DFT results

We ran optPBE-vdW on cubic Laves phase YCo2 (Fd-3m) (remark: doubtful: the cell isn't fully relaxed; without LO-TO splitting) and found that its top optical phonon is 251 cm⁻¹. When Sr4Bi2S (Cmce) is calculated with r²SCAN+rVV10 (remark: without LO-TO splitting), the top optical phonon is 309 cm⁻¹. We ran GGA-PBEsol on Cu2HgSnSTe2Se (Cm) (remark: without LO-TO splitting) and found that its top optical phonon is 284 cm⁻¹. When AuHf2Mo (Fm-3m) is calculated with MACE-MPA-0 (machine-learned potential) (remark: without LO-TO splitting), the top optical phonon is 159 cm⁻¹. When CaO2Zn (P3_121) is calculated with MACE-MPA-0 (machine-learned potential) (remark: without LO-TO splitting), the top optical phonon is 558 cm⁻¹. We ran CHGNet 0.3.0 (machine-learned potential) on Tl2MnFCl3 (Immm) (remark: not the ground state; without LO-TO splitting) and found that its top optical phonon is 348 cm⁻¹. We ran GGA-PBEsol on ordered In0.8Ga0.2As (Imm2) (-2% uniaxial strain parallel to [100]) (remark: without LO-TO splitting) and found that its top optical phonon is 245 cm⁻¹. Experiment gives unstrained In0.8Ga0.2As (alloy, F-43m) a highest zone-centre phonon of 250 cm⁻¹ (far-infrared reflectivity). When AlVO4 (F-43m) (+2% biaxial strain in the (001) plane, other dimensions held) is calculated with CHGNet 0.3.0 (machine-learned potential) (remark: without LO-TO splitting), the top optical phonon is 921 cm⁻¹. We ran GGA-PBEsol on AgCsO2Pd (C2/m) (remark: without LO-TO splitting) and found that its top optical phonon is 530 cm⁻¹. When ordered Mg0.25Zn0.75O (P-4m2) (lattice fixed to that of CdZn3O4) is calculated with MACE-MPA-0 (machine-learned potential) (remark: without LO-TO splitting), the top optical phonon is 512 cm⁻¹. We ran GGA-PBEsol on BrTeTl3 (C2/m) ((100)-plane biaxial strain: -1.5%) (remark: without LO-TO splitting) and found that its top optical phonon is 108 cm⁻¹. When KHoMo2O8 (Pbcn) is calculated with r²SCAN (remark: without LO-TO splitting), the top optical phonon is 971 cm⁻¹. When InGa4P4Sb (R3m) (+2.25% shear strain between [11-20] and [1-100]) is calculated with GGA-PBEsol (remark: without LO-TO splitting), the top optical phonon is 366 cm⁻¹. We ran HSE06 on CCo2 (Pnnm) ((001)-plane biaxial strain: -1.5%) (remark: without LO-TO splitting) and found that its top optical phonon is 703 cm⁻¹. When CdMgO3Zn (P3m1) is calculated with PET-MAD-S 1.6 (machine-learned potential) (remark: without LO-TO splitting), the top optical phonon is 599 cm⁻¹. When CuGe2La2Pd (P-6m2) (under uniaxial strain of +2.4% in the [1-100] direction, other dimensions fixed) is calculated with SevenNet-0 (machine-learned potential) (remark: without LO-TO splitting), the top optical phonon is 174 cm⁻¹. We ran r²SCAN on MnS4Zn3 (P3m1) (remark: without LO-TO splitting) and found that its top optical phonon is 341 cm⁻¹. We ran GGA-PBEsol on C4HfZr4 (I4/m) (remark: without LO-TO splitting) and found that its top optical phonon is 621 cm⁻¹. We ran r²SCAN on Ba3Sr4O7 (Immm) (remark: without LO-TO splitting) and found that its top optical phonon is 441 cm⁻¹. We ran r²SCAN+D3 on CuCrO2 (R-3m) (remark: without LO-TO splitting) and found that its top optical phonon is 708 cm⁻¹. In the lab, CuCrO2 (R-3m) shows a highest zone-centre phonon of 702.7 cm⁻¹ (3-layer polytype, powder, Raman). We ran r²SCAN on Li2ClI (I-42d) (+3% biaxial strain in the (001) plane, other dimensions held) (remark: without LO-TO splitting) and found that its top optical phonon is 351 cm⁻¹. When CsF2I (P6_3/mmc) is calculated with PET-MAD-S 1.6 (machine-learned potential) (remark: without LO-TO splitting), the top optical phonon is 476 cm⁻¹. When BrH2Tb (R-3m) is calculated with r²SCAN+rVV10 (remark: without LO-TO splitting), the top optical phonon is 1265 cm⁻¹. We ran PET-OMAD-S+D3(BJ) (machine-learned potential) on ordered W0.25Mo0.75Se2 (P-6m2) (-1.5% uniaxial strain parallel to [11-20]) (remark: without LO-TO splitting) and found that its top optical phonon is 360 cm⁻¹.